DFT results

PET-OMAD-S (machine-learned potential) gives nickel monoxide (NiO) [P4_2/mmc, No. 131] an αV/3 (300 K) of 6.444 10⁻⁶/K, an average Grüneisen parameter at 300 K of 1.178, an isobaric heat capacity Cp at T = 300 K of 36.44 J/(mol K) and an absolute entropy at 298.15 K of 32.46 J/(mol K). In experiments on NiO (Fm-3m), the linear thermal expansion coefficient is 14 10⁻⁶/K, the heat capacity is 44.4 J/(mol K) (at 298.15 K, from several heat-capacity studies) and the standard entropy is 9.08 cal/(mol K) (298.15 K, low-temperature calorimetry). In experiments on NiO (trigonal, R-3m), the Grüneisen parameter is 1.391 (single crystal, 296 K, ultrasonic pulse).

DFT-PBEsol predicts that antiperovskite Y3AlC has an αV/3 (300 K) of 7.121 10⁻⁶/K, an average Grüneisen parameter at 300 K of 1.079, an isobaric heat capacity Cp at T = 300 K of 113.55 J/(mol K) and an absolute entropy at 298.15 K of 155.10 J/(mol K).